Reported measurements

Pu5Rh4 (Pnma, Z = 4, diffraction) by measurement -> unit-cell volume 785 Å³
ZrC (NaCl type, Fm-3m, Z = 4) by measurement -> unit-cell volume 103 Å³
H9Pb2C4Br2NO2 (P-1, Z = 4, 133 K, diffraction) by measurement -> unit-cell volume 1050 Å³
YOF (R-3m, hexagonal axes, Z = 6) by measurement -> unit-cell volume 240 Å³